Within HSE06, glassy Ge–Se–S (33 at.% Ge, 56.3 at.% Se and 10.7 at.% S) (remark: a learned potential made the glass) is found to have a calculated bandgap energy with band tails omitted of 2.30 eV. Within r2SCAN+rVV10, CePtSb (F4̄3m, #216) is found to have an energy above the convex hull of 14 meV atom⁻¹, an energy of cohesion of 5.64 eV atom⁻¹, a density of 9.96 g/cm^3 and a SOC-corrected formation energy of -1.197 eV atom⁻¹. Y3CuGeSe7 (P63) (at 300 K) was studied in r2SCAN, where its lattice thermal conductivity (κl) along [100] equals 1.3 W m⁻¹ K⁻¹, its phonon thermal conductivity along b equals 1.3 W m⁻¹ K⁻¹ and its lattice thermal conductivity along [001] equals 1.4 W m⁻¹ K⁻¹. germanium selenide (R3̄m, #166) was studied in r2SCAN+rVV10, where its average self-force constant of Ge equals 100 N/m and its average self-force constant of Se equals 100 N/m. Within r2SCAN+rVV10, TiW (100) [bcc (100)]/MgO (100) (remark: this method failed a lab check: work of separation) is found to have a work per unit area to separate the interface into two free surfaces of 1.03 J m⁻². CoRu₂O₆ (Cmmm, #65) was studied in r2SCAN+U, where its Bader volume averaged over Co sites equals 8.1 Å3, its Bader volume averaged over Ru sites equals 9.9 Å3 and its Bader volume averaged over O sites equals 10.9 Å3. Within r2SCAN, Sc₂CoB₆ (Pbam, #55) is found to have a Fermi-level DOS projected onto Sc 3d orbitals (per eV per Sc atom) of 0.37, a Fermi-level DOS projected onto Co 3d orbitals (per eV per Co atom) of 0.62 and a Fermi-level DOS projected onto B 2p orbitals (per eV per B atom) of 0.11. C30H46 (P-1) was studied in r2SCAN+rVV10, where its energy above the convex hull equals 60 meV atom⁻¹, its energy of cohesion equals 4.59 eV atom⁻¹ and its density equals 1.17 g/cm^3. Within r2SCAN, the (001) surface of Fe3Al5 (P4/mmm) is found to have an E_surf of 1.4 J m⁻². Within HSE06, LaCdSi2 (P-3m1) is found to have a V/N of 23 Å3/atom. In6ReO12 (R-3) was studied in r2SCAN, where its occupation n_5s per In atom equals 0.5, its band center ε_5s − E_VBM of occupied In states equals -6.67 eV, its occupation n_5p per In atom equals 0.7, its band center ε_5p − E_VBM of occupied In states equals -4.96 eV, its occupation n_5d per Re atom equals 4.0 and its band center ε_5d − E_VBM of occupied Re states equals -5.82 eV. La₃Ag₂Au₄ (C2/m, #12) was studied in r2SCAN, where its first-neighbor distance r(Ag–Au) equals 2.73 Å and its first-neighbor distance r(La–Au) equals 3.26 Å. Within r2SCAN, RbCa₂IO₆ (Pnnm, #58) is found to have an electron density-of-states effective mass of 0.65 m0, a 300 K effective density of conduction-band states NC of 1.3e+19 cm⁻³, a gap to the next-higher conduction band of 0.36 eV, an effective mass of holes of 9.5 m0, an effective hole mass for density of states calculations of 10 m0 and an effective valence band density of states (300 K) of 8.1e+20 cm⁻³. CePtIn (P6̄2m, #189) was studied in r2SCAN, where its plasma energy ħω_p equals 2.65 eV, its Fermi-surface rms average of vF equals 2.13 ×10⁵ m/s, its product of resistivity and mean free path equals 20.3 ×10⁻¹⁶ Ω m², its lowest plasma frequency ωp equals 2.33 eV, its largest principal plasma frequency equals 3.21 eV and its resistivity × MFP along the best axis equals 12.7 ×10⁻¹⁶ Ω m². Within r2SCAN, the (101) surface of IrZn4 (I4/m) is found to have an E_surf of 1.3 J m⁻². Cs3In5Ga4 (I-4m2) was studied in r2SCAN, where its energy above the convex hull equals 0.0 meV atom⁻¹, its energy of cohesion equals 2.37 eV atom⁻¹ and its density equals 5.54 g/cm^3. Within r2SCAN, HfTiAs (P4/nmm, #129) is found to have a density of states at the Fermi level with spin-orbit coupling of 0.49 per eV per atom. Within r2SCAN, RbSnScF₆ (P1, #1) (remark: doubtful) is found to have a calculated min. direct gap of 5.267 eV. LiCaSb (Pnma, #62) (at 600 K) was studied in r2SCAN, where its intragranular κ_lat along the a axis (grain size 100 nm) equals 1.5 W m⁻¹ K⁻¹, its lattice thermal conductivity along the b axis within a single 100 nm grain equals 1.6 W m⁻¹ K⁻¹ and its grain-interior phonon thermal conductivity parallel to c at 100 nm grain size equals 1.2 W m⁻¹ K⁻¹. Within r2SCAN, Y4PS3 (I4/mmm) is found to have a real part of the dielectric constant at a wavelength of 633 nm of -3.8 and an absorptive part ε2 of the complex permittivity for 633 nm light of 1.3. BaSrSe₂O₈ (R3̄, #148) was studied in HSE06, where its lowest Γ-point phonon frequency excluding acoustic modes (imaginary reported as negative) equals 40.05 cm-1. niobium-germanium (I4̄, #82) was studied in r2SCAN, where its average Nb Bader charge equals 0.48 e and its average Ge Bader charge equals -1.45 e. Within r2SCAN, CaMnNb₂N₄ (Cmcm, #63) is found to have a largest on-site spin moment (sphere-integrated) of 2.53 μ_B. Within r2SCAN with HSE06 band edges, the point defect Se(Al) in chalcopyrite silver aluminium selenide (in the growth that favours it most) is found to have a defect formation energy at the valence band maximum (q = +1) of 0.94 eV, a defect formation energy at the valence band maximum (q = 0) of 1.70 eV, a defect formation energy at the valence band maximum (q = -1) of 2.91 eV, a defect formation energy at the valence band maximum (q = -2) of 5.09 eV and a defect formation energy at the valence band maximum (q = -3) of 7.28 eV. Cu₃NiO₆ (C2/m, #12) was studied in HSE06, where its net spin moment equals 0.0 Bohr magnetons per atom. Within r2SCAN, U₂Fe₃Si₅ (Ibam, #72) is found to have an E_form of -0.4 eV atom⁻¹. Within LDA, coloradoite (mercury telluride) is found to have a V/N of 33 Å3/atom. In experiments on it, the volume is 34.01 Å³/atom (diffraction). Within PBEsol, the point defect K(La) in La₂ZnGe (Fm3̄m, #225) (1 in 16) is found to have a substitution energy E_sub of 1.5 eV. Bi2Te2S on HfS2 was studied in HSE06 with r2SCAN's spin-orbit shift, where its calculated Eg(HfS₂) equals 2.01 eV. Sr₂CaPt₇Si₂ (R3̄m, #166) was studied in r2SCAN, where its occupation n_5d per Pt atom equals 9.1, its barycentre of the filled part of the Pt 5d band referenced to the Fermi energy equals -3.74 eV, its occupation n_3p per Si atom equals 2.9 and its barycentre of the filled part of the Si 3p band referenced to the Fermi energy equals -5.24 eV. Within r2SCAN, the (100) Mn₅Ga₃ surface (P4/mmm, #123) is found to have an E_surf of 1.4 J m⁻². Fr₂NiMnF₆ (R3m, #160) was studied in r2SCAN+U, where its occupation n_3d per Ni atom equals 8.2, its band center ε_3d − E_VBM of occupied Ni states equals -2.63 eV, its occupation n_3d per Mn atom equals 5.1, its band center ε_3d − E_VBM of occupied Mn states equals -1.63 eV, its occupation n_2p per F atom equals 5.8 and its band center ε_2p − E_VBM of occupied F states equals -3.40 eV.